Task: estimate the GGA-PBEsol result for Sc3Se (space group Cmcm).
Answer: mean atomic volume 21 Å3/atom

Task: estimate the r2SCAN+U result for Cs2NaCoF6 (space group C2/m).
Answer: paramagnetic Curie temperature θp -0.93 K

Q: What does r2SCAN with spin–orbit coupling give for NaFe2Mo3O12 (space group P-1)?
A: The MCA constant is 0.54 MJ/m³ and the anisotropy energy E_ani is 0.44 meV per magnetic atom.

Q: What does r²SCAN give for Ba2Cu3AgO4 (space group C2/m) (+1% uniaxial strain along [010])?
A: The frequency of the lowest Γ-point optical mode (negative values denote imaginary frequencies) is 29.18 cm-1, the average high-frequency dielectric constant is 5.489 and the n_avg (long-wavelength limit, mean over directions) is 2.343.

Task: estimate the r2SCAN+U result for CuMn2O3 (space group Cm).
Answer: mean atomic volume 12 Å3/atom

Task: estimate the r2SCAN+SOC result for La4Ru4Si3Ge (space group I4mm) (at 1 GPa).
Answer: mean atomic volume 21 Å3/atom

Q: What does r2SCAN+rVV10 with HSE06 band edges give for the Ga self-interstitial in InGa2Sb3 (space group Cc) (at the defect's most favorable μ limit) (remark: further charges may be stable)?
A: The E_form (EF at midgap) is 1.62 eV.

Task: estimate the r2SCAN+rVV10 with HSE06 band edges result for the cubic CaTe(100)/cubic PbS(100) heterointerface.
Answer: valence band offset ΔEv (positive if lower in PbS) -0.360 eV and conduction band offset ΔEc (positive if lower in PbS) 1.22 eV

Q: What does DFT-LDA give for Al2Sn2Se3S (space group Fmm2) (-4.5% [010] uniaxial strain)?
A: The frequency of the lowest Γ-point optical mode (negative values denote imaginary frequencies) is 55.17 cm-1.

Q: What does HSE give for KNdTe2 (space group R-3m)?
A: The Sa (undoped, 900 K) is -81 μV/K and the intrinsic Seebeck coefficient along the c axis at 900 K is -731 μV/K.

Experiment gives unstrained C4Cl4S3 (P-1) a volume of 21.18 Å³/atom (180 K, diffraction).
Q: What does rVV10 give for C4Cl4S3 (space group P-1) (+1.5% biaxial strain in the (001) plane)?
A: The mean atomic volume is 21 Å3/atom.

Task: estimate the r2SCAN+rVV10 result for C12H33F12N6NaO12Si2 (space group P-1).
Answer: bulk modulus B 30 GPa